monoclinic Sr₆AsN (C2/m), -3% strain along [100], no Poisson relaxation by r2SCAN+D3(BJ)-ATM → calculated bandgap energy 0.00 eV
monoclinic AgCu₂F₆ (C2/m) by HSE → calculated bandgap energy 0.58 eV
β-silicon nitride (P6₃/m) by HSE → calculated bandgap energy 5.81 eV; vs measured: Si3N4 (amorphous): band gap 5.0 eV (stoichiometric)
rock-salt gadolinium nitride by r²SCAN → calculated bandgap energy 0.00 eV; vs measured: GdN (Fm-3m): band gap 0.95 eV (film, 95 nm, optical absorption)
NbO(AsO4) (P4/n) by r2SCAN+rVV10 → calculated bandgap energy 3.56 eV
rhombohedral V₃MoO₆ (R3) by GW (G0W0@HSE06) → calculated bandgap energy 2.07 eV
Sr2LiCuP2 (Pmm2), 2 + 2 superlattice by HSE → calculated bandgap energy 0.57 eV
orthorhombic KAgPuSe₃ (Cmcm) by r2SCAN+rVV10 → calculated bandgap energy 0.23 eV